DFT results

Calculations on C15 Laves phase CeIr2 with r2SCAN yield a D_calc of 15.98 g/cm³, a formation energy ΔE_cp relative to the most competing phases of -96 meV atom⁻¹ and a cohesive energy E_c of 6.90 eV per atom.
With r2SCAN, we obtain for rhombohedral Lu3(BO3)(CO3)3 in R32 a computed direct gap E_g^dir of 5.44 eV.
Calculations on orthorhombic ZrRhSi in Pnma with r2SCAN yield a D_calc of 7.69 g/cm³, a formation energy ΔE_cp relative to the most competing phases of -81 meV atom⁻¹, a cohesive energy E_c of 6.43 eV per atom and a DOS at the Fermi level of 0.61 per eV per atom.
Calculations on tetragonal Na3Sn2Bi in P4/mmm with r2SCAN+rVV10 yield a minimum plasma energy over polarizations of 3.09 eV, a solar absorptance of a flat surface of 23 %, a −ε_1/ε_2 at 633 nm of 6.10, a reflectance (633 nm) of 67 % and a polarization contrast in reflectance at 633 nm of 85 points.
Calculations on monoclinic Ra2ThO4 in P21/c with HSE06 yield a mean atomic volume of 20.9 Å³ per atom.
With SevenNet-l3i5 (machine-learned potential), we obtain for monoclinic Ta2NbVO10 in Pm ([001] axis strained uniaxially by -0.75%) an energy difference ΔE with respect to the unstrained lattice of 0.467 meV atom⁻¹ and a uniaxial stress (tension positive) of -1.434 GPa.
With r2SCAN, we obtain for tetragonal Cu4NiO5 in I4/m a D_calc of 6.75 g/cm³, a formation energy ΔE_cp relative to the most competing phases of 123 meV atom⁻¹ and a cohesive energy E_c of 4.16 eV per atom.
Calculations on tetragonal NaMgP in P4/nmm with r2SCAN yield a total (electronic + ionic) dielectric constant of 16.0.
Experimentally, SnTaS2 (P63/mmc) has a volume of 20.49 Å³/atom (diffraction). With vdW-DF-cx, we obtain for rhombohedral SnTaS2 in R-3m a mean atomic volume of 20.4 Å³ per atom.
Calculations on cubic cobalt diselenide in Pa-3 with PBEsol (remark: without LO-TO splitting) yield a highest optical phonon frequency at Γ of 266 1/cm.
With PBE, we obtain for tetragonal MgCo2Ni2B4 in P-4m2 a net magnetic moment μ of 0.00 μB/atom.
With r2SCAN, we obtain for Ca3Mg3Pd2Pt in P-62m a net magnetic moment μ of 0.00 μB/atom.
With PET-OMat-S (machine-learned potential), we obtain for trigonal TaVN in P3m1 a C44 of 71.42 GPa, a Hill-averaged Poisson ratio of 0.322, a v_L (polycrystal) of 5.691 km/s, a S-wave velocity of the polycrystalline material of 2.915 km/s and a Debye temperature from elastic constants of 422.5 K.
As measured, CuGaO2 (Pna21) has a band gap of 1.47 eV (powder, diffuse reflectance absorption edge). Calculations on delafossite copper gallium oxide in R-3m with HSE06 yield a computed E_g^dir of 3.811 eV.
Calculations on orthorhombic MoAg in Pmma with MACE-MPA-0 (machine-learned potential) yield an E_form of 0.47 eV per atom.
In experiments on ReSeS (alloy, P-1), the optical gap is 1.39 eV (exciton peak in optical absorption). With HSE06, we obtain for cubic rhenium sulfide selenide in F-43m a computed energy gap of 1.04 eV.
As measured, Ag2SO4 (Fddd) has a band gap of 3.86 eV (orthorhombic, powder, 300 K, UV-vis-NIR diffuse reflectance). With HSE06, we obtain for orthorhombic silver sulphate a computed energy gap of 3.01 eV.
Calculations on rhombohedral sodium hexabromoplatinate(IV) in R-3 with r2SCAN+rVV10 yield a D_calc of 4.84 g/cm³, a formation energy ΔE_cp relative to the most competing phases of 6 meV atom⁻¹ and a cohesive energy E_c of 2.92 eV per atom.
With r2SCAN+rVV10, we obtain for orthorhombic TaRhTe4 in Pmn21 a mean atomic volume of 26.6 Å³ per atom.
With PBEsol, we obtain for cubic Ti3Te in Pm-3m a D_calc of 6.61 g/cm³ and a DOS at the Fermi level of 1.30 per eV per atom.
Calculations on orthorhombic CuNi3O4 in Cmmm with derived from r2SCAN and from harmonic phonons (PBEsol) yield a volumetric heat capacity at 298 K (PBEsol, harmonic approximation) of 3.88 MJ/(m³·K).
With r2SCANh, we obtain for rhombohedral Ca2YNbO6 in R3 an E_form of -3.39 eV per atom.
With r2SCAN+rVV10, we obtain for rhombohedral BeTi3N4 in R3m a D_calc of 4.74 g/cm³, a cohesive energy E_c of 6.47 eV per atom and a DOS at the Fermi level of 0.27 per eV per atom.
Calculations on Na2LiS3 in Amm2 with PBE yield an E_form of -0.82 eV per atom.
With RPBE, we obtain for the tetragonal PrRuSi (001) surface in P4/nmm a H adsorption energy (RPBE) of -0.09 eV.
Calculations on rhombohedral Ca3FeO4 in R-3m with r2SCAN+U (remark: the magnetic order is undecided) yield a site magnetic moment (max.) of 3.55 μB, a μ_0M_s of 0.46 T and a FM stabilisation energy against the most favourable competing order of 0.0 meV per magnetic atom.
Calculations on monoclinic SiPN3 in Cc with PBE yield a G-modulus of 106 GPa and a Young's modulus of elasticity of 254 GPa.
Calculations on InAlO3 in R3m with rSCAN yield a mean atomic volume of 10.8 Å³ per atom.
With LDA against the same structure, we obtain for hexagonal CaMg2Bi2 in P63/mmc (compare: structure) a LDA energy above the lower-energy polymorph in the trial report of 53 meV atom⁻¹.
Calculations on cesium silver antimony bromide double perovskite in Fm-3m with r2SCAN+rVV10 yield a D_calc of 4.69 g/cm³, a formation energy ΔE_cp relative to the most competing phases of -4 meV atom⁻¹ and a cohesive energy E_c of 2.88 eV per atom.
With PBEsol on HSE06 bands + spin-orbit coupling, we obtain for tetragonal ordered Ga0.5Al0.5P in P-4m2 ((001)-plane biaxial strain: -1%) (remark: doubtful) a mean mobility of electrons over crystal directions at 300 K of 251.5 cm²/(V s), an electron mobility (strain-plane average, 300 K) of 189.2 cm²/(V s) and a mobility of electrons along the normal to the strained plane at T = 300 K of 376.2 cm²/(V s).
With r2SCAN+U ΔSCF, scaled to measurement, we obtain for rhombohedral KCa(N3)3 in R-3m an est. lowest Eu(II) 4f-to-5d transition energy in absorption of 2.54 eV.